Calculated properties

formula, symmetry, case, functional, remark, volume per atom [Å^3/atom], measured
tetragonal MgY₂, "P4/mmm, #123", -, r2SCAN, -, 29.8, -
rhombohedral HfS₂, "R-3m, #166", -, rVV10, -, 24.7, -
Fe7Ge, R-3m, -, r2SCAN, -, 11.9, -
hexagonal Ba₃SrGa₄Si₄, "P-6m2, #187", -, HISS, -, 25.9, -
cubic ScNi₃Al₄, "Im-3m, #229", -, PBEsol, -, 13.6, -
triclinic Hf₄CN₂, "P-1, #2", -, r2SCAN, -, 13.6, -
hexagonal Y₄TeS₃, "P6₃/mmc, #194", -, r2SCAN, -, 23.0, -
AgScTe2, P-421m, -, r2SCAN+rVV10, -, 26.4, -
monoclinic K₂CdBr₃Cl, "Cm, #8", -, PBEsol, -, 30.6, -
orthorhombic GaSCl, "Amm2, #38", under biaxial strain of +0.75% in the (001) plane, PET-OMAD-S+D3(BJ) (machine-learned potential), doubtful: it relaxed to a cell whose proportions differ from the given one's by over 8%, 23.7, -
Rb2NaNbSe4, I-42m, -, HISS, -, 32.5, -
B3NAs2, P3m1, -, PET-OMat-S (machine-learned potential), -, 11.4, -
monoclinic CH₄S, "C2/c, #15", -, r2SCAN+rVV10, -, 11.0, -
monoclinic TlMnO₃, "C2/c, #15", -, r2SCAN+U, -, 11.7, -
Ba3Nb16O23, Cmmm, -, r2SCAN, -, 13.0, -
rhombohedral Ag₂ZrBr₆, "R-3, #148", -, r2SCAN+rVV10, -, 28.3, -
tetragonal Hf₈Cr, "I4/mmm, #139", -, PET-OMat-S (machine-learned potential), -, 21.2, -
tetragonal Zr₃Se, "I-4, #82", -, r2SCAN, -, 20.8, -
Cu2ZrO5, P21/m, -, r2SCAN, -, 11.1, -
tetragonal YNb₂Si₂, "I4/mmm, #139", -, r2SCAN, -, 18.8, -
orthorhombic Mn₂CoIn, "Imm2, #44", -, r2SCAN, -, 15.1, -
tetragonal La₅Co₂Ag, "I4/mcm, #140", -, r2SCAN, -, 27.5, -
monoclinic SnSi₄Ge₂C₃, "Cm, #8", -, HSE06, -, 15.0, -
monoclinic Zn₃Sn₂Te₅, "C2/m, #12", -, PBEsol, -, 25.8, -
hexagonal Sc₃Ti₂Ge₃, "P6₃/mcm, #193", -, r2SCAN, -, 18.4, -
monoclinic ZnBeS₂, "Cm, #8", -, r2SCAN, -, 16.9, -
triclinic Ag₃Cu₃P₂S₈, "P1, #1", -, r2SCAN+rVV10, -, 18.9, -
trigonal LiLaBe₂H₈, "P-3, #147", -, r2SCAN, -, 9.8, -
CuAu-ordered GaAlN2, P-4m2, at 7.5 GPa, r2SCAN, -, 10.5, -
trigonal NaAgCdSeS, "P3m1, #156", periodic 3/3 multilayer, r2SCAN, -, 22.8, -
monoclinic Sr₂CuP₂, "C2/m, #12", -, r2SCAN, -, 23.0, -
4H-ZnS, -, uniaxial strain ∥ [0001]: -1%, vdW-DF, -, 20.9, "unstrained ZnS (4-layer polytype, P63mc): volume 19.81 Å³/atom (diffraction)"